I41md TaAs(103) on F-43m BeTe(110) by r2SCAN+rVV10 -> minimum interfacial distance 2.25 Å, interface dipole (ID) 0.309 eV
K2ThGeTe4 [P2/m] by r2SCAN+rVV10 shifted to the HSE06 gap -> RI at 589 nm (close to the ab-plane normal) 2.90, refractive index nb at 589 nm 3.78, n(589 nm) at 4° from the a axis 3.78
HfZrS2Te2 [Cm], +1% biaxial strain in the (100) plane by HSE06+D3(BJ) -> theoretical direct band gap 0.701 eV, strain energy 1.779 meV per atom, mean in-plane normal stress in the tension-positive convention 1.191 GPa
P42/mnm MgF2(100) on monolayer WS2 by r2SCAN+rVV10 (remark: this method missed its lab check) -> film's out-of-plane static permittivity 5.37
TlLa₂IO₈ [C2/m] by r²SCAN -> mh* at 9° from [10−1] 1.9 mₑ, hole effective mass along the b axis 2.5 mₑ, mh* at 15° from [101] 8.6 mₑ
Cu₃ZnMn₄O₁₂ [Im-3] by r2SCAN+U -> electron effective mass 1.10 mₑ
NiPd₆Sb(311) surface [Fm-3m] by r²SCAN -> surface energy σ 1.48 J m-2
YAgS₂ [Pnma] by r²SCAN -> G 34.3 GPa, E 89.8 GPa, lateral contraction ratio ν 0.31, mass density 5.25 g/cm^3, modulus of hydrostatic compression 77.5 GPa, universal anisotropy factor AU 0.33
1T-ZrSe₂ [P-3m1] by HSE -> theoretical smallest direct gap 1.80 eV; vs expt.: smallest direct gap 1.61 eV
MnAu₆ [P4/mmm] by r²SCAN -> shortest Au–Au bond length 2.82 Å, Mn–Au nearest-neighbor distance 2.82 Å
SmRhGe [Pnma] by r²SCAN -> ε2 at 0.5 eV excluding the intraband (Drude) term 37, ε2 at 0.75 eV excluding the intraband (Drude) term 42, ε2 at 1 eV excluding the intraband (Drude) term 32, ε2 at 1.25 eV excluding the intraband (Drude) term 24, ε2 at 1.5 eV excluding the intraband (Drude) term 18, ε2 at 2 eV excluding the intraband (Drude) term 16
Zr2ZnN [R-3m] by r²SCAN -> bare Drude plasma energy 3.92 eV, smallest principal Drude plasma energy ħω_p 3.40 eV, energy of the lowest plasmon mode 14.11 eV, solar absorptivity of the opaque material 45 %, T_lum (film thickness 10 nm) 22 %, energy width ΔE of the hyperbolic window 0.00 eV